Calculated properties

Task: estimate the Boltzmann equation in r2SCAN result for beta-Y₂Si₂O₇ (#12) (temperature: 300).
Answer: lattice thermal conductivity (κxx + κyy + κzz)/3 at 300 K in r2SCAN 8.3 W/m-K, worst-direction phonon thermal conductivity kph at 300 K (Boltzmann transport, r2SCAN) 5.96 W/m-K, κph anisotropy ratio (max/min, 300 K, r2SCAN-BTE) 1.80, average frequency-normalised phonon linewidth at 300 K (Boltzmann transport, r2SCAN) 1.73 % and fraction of the phonon thermal conductivity carried by interband tunneling at 300 K (r2SCAN BTE) 3.51 %
When it is measured, the thermal conductivity is 5.4 W/(m K) (295 K).

Q: What does Boltzmann equation in r2SCAN give for tetragonal ZnBeSe₂ (#115) (temperature: 300)?
A: The lattice thermal conductivity (κxx + κyy + κzz)/3 at 300 K in r2SCAN is 22.4 W/m-K, the worst-direction phonon thermal conductivity kph at 300 K (Boltzmann transport, r2SCAN) is 18.19 W/m-K, the κph anisotropy ratio (max/min, 300 K, r2SCAN-BTE) is 1.35, the average frequency-normalised phonon linewidth at 300 K (Boltzmann transport, r2SCAN) is 0.58 % and the fraction of the phonon thermal conductivity carried by interband tunneling at 300 K (r2SCAN BTE) is 0.23 %.

Task: estimate the Boltzmann equation in r2SCAN result for monoclinic Cu₃PSe₂S₂ (#5) (temperature: 300).
Answer: lattice thermal conductivity (κxx + κyy + κzz)/3 at 300 K in r2SCAN 3.01 W/m-K, worst-direction phonon thermal conductivity kph at 300 K (Boltzmann transport, r2SCAN) 2.77 W/m-K, κph anisotropy ratio (max/min, 300 K, r2SCAN-BTE) 1.21, average frequency-normalised phonon linewidth at 300 K (Boltzmann transport, r2SCAN) 3.91 % and fraction of the phonon thermal conductivity carried by interband tunneling at 300 K (r2SCAN BTE) 3.81 %

Q: What does Boltzmann equation in r2SCAN give for trigonal LuAlTeO₆ (#149) (temperature: 300)?
A: The lattice thermal conductivity (κxx + κyy + κzz)/3 at 300 K in r2SCAN is 13.1 W/m-K, the worst-direction phonon thermal conductivity kph at 300 K (Boltzmann transport, r2SCAN) is 11.45 W/m-K, the κph anisotropy ratio (max/min, 300 K, r2SCAN-BTE) is 1.22, the average frequency-normalised phonon linewidth at 300 K (Boltzmann transport, r2SCAN) is 0.81 % and the fraction of the phonon thermal conductivity carried by interband tunneling at 300 K (r2SCAN BTE) is 1.10 %.